Computed values

* BaLaNi2P2 in P-3m1: r²SCAN energy above hull 62 meV/atom, cohesive energy 4.76 eV/atom, states at Fermi level 0.35 per eV per atom, unenhanced Sommerfeld coefficient 4.98 mJ/(mol K²), density 6.12 g/cm³
* WNbSi₃C₅ in No. 156: PBEsol+DMFT electronic heat capacity coefficient γ 5.46 mJ/(mol K²)
* CaMg₁₄Co in No. 6: r²SCAN energy above hull 98 meV/atom, cohesive energy 1.85 eV/atom, states at Fermi level 0.39 per eV per atom, unenhanced Sommerfeld coefficient 14.7 mJ/(mol K²), density 2.01 g/cm³
* PdNi₄ in No. 12: PBEsol+DMFT electronic heat capacity coefficient γ 129.85 mJ/(mol K²)
* Yb2Tl in Pnma: r²SCAN energy above hull 0.0 meV/atom, cohesive energy 2.48 eV/atom, states at Fermi level 1.45 per eV per atom, unenhanced Sommerfeld coefficient 10.23 mJ/(mol K²), density 10.37 g/cm³, formation energy with spin-orbit coupling -0.493 eV/atom
* Cd₄Cu₂S₅O in No. 12, keeping the Ca₄Cu₂S₅O lattice: PBEsol+DMFT electronic heat capacity coefficient γ 1.75 mJ/(mol K²)
* Mg2FeRuO6 in R3: r2SCAN+U isochoric heat capacity (50 K) 12 J/(mol K), isochoric heat capacity (100 K) 55 J/(mol K), isochoric heat capacity (200 K) 139 J/(mol K), isochoric heat capacity (298 K) 185 J/(mol K), isochoric heat capacity (600 K) 230 J/(mol K), isochoric heat capacity (1000 K) 242 J/(mol K)
* Pd₈Zn₃As₂ in No. 65: r²SCAN energy above hull 77 meV/atom, cohesive energy 3.70 eV/atom, states at Fermi level 0.24 per eV per atom, unenhanced Sommerfeld coefficient 7.4 mJ/(mol K²), density 9.78 g/cm³
* La₂TiZnAs₂O₂ in No. 115, +1.5% uniaxial strain parallel to [100]: PBEsol+DMFT electronic heat capacity coefficient γ 13.640 mJ/(mol K²)
* La2Pt3Ga6 in P-62m: r²SCAN energy above hull 78 meV/atom, cohesive energy 4.69 eV/atom, states at Fermi level 0.47 per eV per atom, unenhanced Sommerfeld coefficient 12.2 mJ/(mol K²), density 9.65 g/cm³, formation energy with spin-orbit coupling -0.869 eV/atom
* La₂Pd₄CuAs₃ in No. 115: r²SCAN energy above hull 40 meV/atom, cohesive energy 4.61 eV/atom, states at Fermi level 0.36 per eV per atom, unenhanced Sommerfeld coefficient 8.4 mJ/(mol K²), density 8.59 g/cm³
* CoPtSi4 in P4/mmm: PET-OMAD-S (machine-learned potential) mean linear thermal expansion coefficient at 300 K 9.548 10⁻⁶/K, mean Grüneisen parameter at 300 K 1.861, heat capacity at constant pressure at 300 K 130.74 J/(mol K), entropy at 298.15 K 136.92 J/(mol K)
* K4Ru(NO2)6 in R-3: r²SCAN vibrational entropy (50 K) 62 J/(mol K), vibrational entropy (100 K) 184 J/(mol K), vibrational entropy (200 K) 386 J/(mol K), vibrational entropy (298 K) 534 J/(mol K), vibrational entropy (600 K) 844 J/(mol K), vibrational entropy (1000 K) 1106 J/(mol K)
* HfZr₂GeO₈ in No. 12: PBEsol lowest optical phonon at the zone centre (negative if imaginary) 73.76 cm⁻¹, mean linear thermal expansion coefficient at 300 K 3.380 10⁻⁶/K, mean Grüneisen parameter at 300 K 0.791, heat capacity at constant pressure at 300 K 230.0 J/(mol K), entropy at 298.15 K 224.0 J/(mol K)
* CuNiAuO₄ in No. 74: r2SCAN+U energy above hull 151 meV/atom, states at Fermi level 0.36 per eV per atom, unenhanced Sommerfeld coefficient 5.95 mJ/(mol K²), density 8.09 g/cm³, formation energy with spin-orbit coupling -0.546 eV/atom
* Sc₂PdAg in No. 123: PBEsol+DMFT electronic heat capacity coefficient γ 7.476 mJ/(mol K²)
* Sc3Rh2Si2 in Pbcm: r²SCAN energy above hull 57 meV/atom, cohesive energy 5.63 eV/atom, states at Fermi level 0.61 per eV per atom, unenhanced Sommerfeld coefficient 10.01 mJ/(mol K²), density 5.36 g/cm³
* MgPdAg in No. 8: r²SCAN energy above hull 60 meV/atom, cohesive energy 3.31 eV/atom, states at Fermi level 0.23 per eV per atom, unenhanced Sommerfeld coefficient 1.62 mJ/(mol K²), density 8.11 g/cm³
* RuCo₂Ni₂ in No. 12: PBEsol+DMFT electronic heat capacity coefficient γ 52.70 mJ/(mol K²)
* CrB-type YGe in No. 63: r²SCAN energy above hull 0.0 meV/atom, cohesive energy 4.98 eV/atom, states at Fermi level 0.44 per eV per atom, unenhanced Sommerfeld coefficient 2.10 mJ/(mol K²), density 5.90 g/cm³
* ZrTaNi₂Si₄ in No. 99: PBEsol+DMFT electronic heat capacity coefficient γ 17.968 mJ/(mol K²)
* TaRu5Si4 in P4/mmm: r²SCAN energy above hull 18 meV/atom, cohesive energy 6.43 eV/atom, states at Fermi level 0.35 per eV per atom, unenhanced Sommerfeld coefficient 8.3 mJ/(mol K²), density 10.2 g/cm³, formation energy with spin-orbit coupling -0.616 eV/atom
* PdAl₂ with Fe substituted for 3 of the 7 Pd atoms: r²SCAN (remark: it fails the test of stability) volume change on forming from the elements 10.3 %, heat of formation -0.346 eV/atom, energy above competing phases 0.13 eV/atom
* Sr₃SbO₆ in No. 148: r²SCAN energy above hull 82 meV/atom, cohesive energy 4.94 eV/atom, states at Fermi level 0.52 per eV per atom, unenhanced Sommerfeld coefficient 12.3 mJ/(mol K²), density 5.16 g/cm³, formation energy with spin-orbit coupling -2.441 eV/atom
* Mn (elemental manganese) in No. 225: LDA mean linear thermal expansion coefficient at 300 K 8.691 10⁻⁶/K, mean Grüneisen parameter at 300 K 2.195, heat capacity at constant pressure at 300 K 24.47 J/(mol K), entropy at 298.15 K 29.25 J/(mol K); vs expt.: Mn (I-43m): Grüneisen parameter 2.42 (expansion); Mn (Solid I): heat capacity 6.29 cal/(mol K) (298 K); Mn (α, I-43m): linear thermal expansion coefficient 21.7 10⁻⁶/K (293 K), standard entropy 32 J/(mol K)
* TiCrAl₆ in No. 123: PBEsol+DMFT electronic heat capacity coefficient γ 106.00 mJ/(mol K²)
* Ba₃Cd₂Sb₄ in No. 12: r2SCAN+rVV10 energy above hull 0.0 meV/atom, cohesive energy 3.24 eV/atom, states at Fermi level 0.11 per eV per atom, unenhanced Sommerfeld coefficient 2.34 mJ/(mol K²), density 5.96 g/cm³, formation energy with spin-orbit coupling -0.967 eV/atom
* Bi2Cu2Se5 in R-3m: PET-MAD, harmonic, on a structure that the potential relaxed and DFT didn't ratio of the lowest phonon gap's upper edge to its lower (1 if there is no gap) by a learned potential 1.11, zero-point energy by a learned potential 21.9 meV per atom, vibrational entropy at 298 K by a learned potential 383.4 J/(mol K)
* wurtzite boron monophosphide (BP): r²SCAN volume at 300 K 11.79 Å³/atom, density at 300 K 2.94 g/cm³, static bulk modulus 170 GPa, bulk modulus at 0 K 165 GPa, bulk modulus at 300 K 165 GPa, heat capacity at constant pressure at 300 K 29.4 J/(mol K); vs expt.: BP (F-43m): volume 11.77 Å³/atom (diffraction), density 2.9 g/cm³; BP (zinc blende, F-43m): bulk modulus 174 GPa (powder, 300 K, XRD in diamond anvil cell); BP (zincblende, F-43m): heat capacity 30.25 J/(mol K) (298.15 K)
* Cu₄ZnGe in No. 63: r²SCAN energy above hull 102 meV/atom, cohesive energy 3.44 eV/atom, states at Fermi level 0.35 per eV per atom, unenhanced Sommerfeld coefficient 4.98 mJ/(mol K²), density 8.20 g/cm³
* La₂MgNi₄Sb₃ in No. 115: r²SCAN energy above hull 45 meV/atom, cohesive energy 4.28 eV/atom, states at Fermi level 0.56 per eV per atom, unenhanced Sommerfeld coefficient 13.2 mJ/(mol K²), density 7.56 g/cm³, formation energy with spin-orbit coupling -0.699 eV/atom
* Fe6ZnGe6 in P6/mmm: r²SCAN energy above hull 96 meV/atom, cohesive energy 4.01 eV/atom, states at Fermi level 0.35 per eV per atom, unenhanced Sommerfeld coefficient 10.7 mJ/(mol K²), density 7.69 g/cm³